Computed values

At the vdW-DF3-opt2 level, tetragonal SnGa4Ba4Se12 (No. 114) shows a volume of 28.8 Å³/atom. Measurements on it find a volume of 28.69 Å³/atom (153 K, diffraction).
According to r²SCAN, trigonal CuNiSrSi (No. 164) has a width of hyperbolic range of 0.74 eV and a mean interband ε2 from 800 to 2500 nm of 18.
At the PET-MAD-S 1.6+D3(BJ) (machine-learned potential) level, tetragonal CdCuAgSiS4 (No. 82) shows a shear modulus (Hill average) of 20.32 GPa, a Young's modulus (Hill average) of 55.64 GPa, an elastic constant C11 of 91.35 GPa, an elastic constant C12 of 66.54 GPa, an elastic constant C13 of 61.56 GPa and an elastic constant C33 of 80.00 GPa.
According to DD-RSH-CAM, the point defect O_{i} in takedaite (calcium orthoborate) has a transition level above valence band (+1/0) of 1.90 eV, a transition level below conduction band (+1/0) of 6.89 eV, a transition level above valence band (0/-1) of 4.34 eV, a transition level below conduction band (0/-1) of 4.45 eV, a transition level above valence band (-1/-2) of 4.57 eV and a transition level below conduction band (-1/-2) of 4.22 eV.
At the r2SCAN+rVV10 level, trigonal Cd2Cs3GeBr9 (No. 164) shows a hole mass (in the ab plane) of 0.61 m_e and a hole mass (along c) of 0.75 m_e.
At the r2SCAN+rVV10 level, the point defect Cr_{Ca} in cubic calcium fluoride (1 of 8 replaced) shows a substitution energy of 5.38 eV.
At the r²SCAN level, orthorhombic Pa2H5 (No. 72) shows a reflectance (450 nm) of 34 %, a reflectance (550 nm) of 46 %, a reflectance (633 nm) of 58 % and a reflectance (650 nm) of 59 %.
According to HSE06, a nearest-neighbor C_{O}–Sn_{Ga} pair in monoclinic gallium oxide (remark: C_O–Sn_Ga(+5) may not be converged) has a transition level above valence band (+5/+1) of 1.99 eV and a transition level below conduction band (+5/+1) of 2.20 eV.
At the r²SCAN level, tetragonal Ga4Rh3Fe (No. 123) shows a net magnetic moment of 0.00 μB/atom.
At the r²SCAN level, hexagonal Pt3Pd2Ca (No. 191) shows a resistivity times mean free path along worst axis of 14.8 ×10⁻¹⁶ Ω m².
At the r2SCAN with spin–orbit coupling level, electrons in monoclinic diselenium pentoxide (No. 14) shows a Seebeck coefficient at 900 K (doping 1e+18 per cm³) of -781 μV/K, a Seebeck coefficient at 900 K (doping 1e+19 per cm³) of -582 μV/K, a Seebeck coefficient at 900 K (doping 1e+20 per cm³) of -384 μV/K and a Seebeck coefficient at 900 K (doping 1e+21 per cm³) of -188 μV/K.
According to r2SCAN+U, orthorhombic InCoSr2O5 (No. 36) has a rms displacement along one axis at 0 K (Sr) of 0.040 Å, a rms displacement along one axis at 0 K (Co) of 0.044 Å, a rms displacement along one axis at 0 K (In) of 0.034 Å and a rms displacement along one axis at 0 K (O) of 0.058 Å.
At the r2SCAN with HSE06 band edges level, Ga vacancy in Cu2GaAlSe2S2 (C2) (in the growth that favours it most) (remark: further charges may be stable) shows a formation energy with Fermi level at valence band top (charge -2) of 4.01 eV and a formation energy with Fermi level at valence band top (charge -3) of 5.02 eV.
According to r2SCAN+rVV10 with HSE06 band edges, P42/nmc HfO2(101) on P63/mmc InSe(0001) has a valence offset (film less substrate) of -2.16 eV and a conduction offset (film less substrate) of 3.03 eV.
At the r²SCAN level, orthorhombic Pb3Li14Rb2O14 (No. 71) (at 300 kelvin) shows a frequency below which heat is carried in 100 nm grains (50%) of 50 cm-1 and a frequency below which heat is carried in 100 nm grains (90%) of 281 cm-1.
At the PBEsol level, hexagonal V3Ta2N5 (No. 187) shows a density of states within about 0.2 eV of the Fermi level of 0.110 states/eV per atom, a shear modulus (Hill average) of 257.9 GPa, a Young's modulus (Hill average) of 621.6 GPa, an elastic constant C11 of 648.6 GPa, an elastic constant C12 of 198.4 GPa and an elastic constant C13 of 148.1 GPa.
At the r²SCAN level, a (10-10) slab of hexagonal Al12LaO19 (No. 186) (terminated by La (out of LaAl6O2) over O, a half-occupied layer of O, Al6O2 (out of LaAl6O2) and 2 O) shows an outer atoms move out from slab middle (La) of -0.25 Å.
At the r2SCAN with spin–orbit coupling level, orthorhombic PdNi (No. 63) shows a spin magnetisation of 0.51 T.
According to r²SCAN, brannerite-type CdV2O6 (C2/m) has an electron Frohlich coupling of 2.99, an electron polaron binding of 209 meV, an electron polaron mass of 4.2 m_e, a hole Frohlich coupling of 2.23, a hole polaron binding of 164 meV and a hole polaron mass of 2.1 m_e.
According to SOGGA11, CaO2 (C2/c) (+3% uniaxial strain along [010]) has a mean electronic relative permittivity of 3.224 and a long-wavelength refractive index (mean over directions) of 1.796. Experimentally, unstrained CaO2 (tetragonal, I4/mmm) has a refractive index of 1.895 (at 589 nm).
At the G0W0 with spin-orbit coupling level, monoclinic BiKSe2 (No. 15) shows a calculated band gap of 1.95 eV. Measurements on BiKSe2 (R-3m) find a band gap of 1.09 eV (powder, diffuse reflectance).
According to r²SCAN, a (111) slab of cubic WPbBa2O6 (No. 225) has a surface ionization energy of 3.51 eV.
According to r²SCAN, tetragonal AlNi6Zr (No. 123) has a log moment slope with log volume of 1.41 and a hydrostatic bulk modulus of 195 GPa.
At the r2SCAN+U level, monoclinic PuEuBa2O6 (No. 14) shows a formation energy of -3.22 eV/atom.
According to r2SCAN+rVV10, a (001) slab of orthorhombic Zn2SiS4 (No. 62) has a surface energy of 0.49 J/m2.
According to MACE-MPA-0 (machine-learned potential), NiPdIn2 (Pmm2) (-1% biaxial strain in the (001) plane) has an energy relative to the unstrained cell of 1.829 meV/atom and a mean in-plane stress, positive in tension of -1.789 GPa.
At the r²SCAN level, hexagonal GaY3N2 (No. 194) shows a states at the Fermi level per eV per atom of its element (Y 4d) of 0.46, a states at the Fermi level per eV per atom of its element (Ga 4s) of 0.032, a states at the Fermi level per eV per atom of its element (Ga 4p) of 0.43 and a states at the Fermi level per eV per atom of its element (N 2p) of 0.031.
At the r²SCAN level, tetragonal Al2Ni9Hf (No. 123) shows a permittivity at 633 nm (ε1) of -9.5 and a permittivity at 633 nm (ε2) of 31.
At the r²SCAN level, half-Heusler PtMnSb shows an absorption of a small sphere in water (400 to 700 nm) of 11 μm²/μm³ and an absorption of a small sphere in water (700 to 1350 nm) of 16 μm²/μm³.
At the r2SCAN+rVV10 level, a Ti3AlC2 (0001) (P6_3/mmc)/LaYO3 (110) (Pnma) stack (remark: this method failed a lab check: work of separation) shows a work of separation of 2.26 J/m².
At the HSE06 level, the F 1s core level of hexagonal potassium octafluorotantalate (No. 186) shows a binding energy from the valence band top of 681.19 eV.
At the r2SCAN with HSE06 band edges level, the point defect Li_{i} in orthorhombic CsOH·2H2O (No. 29) (at the chemical potential limit most favorable to the defect) (remark: further charges may be stable) shows a formation energy with Fermi level at valence band top (charge +1) of -2.29 eV and a formation energy with Fermi level at valence band top (charge 0) of 2.53 eV.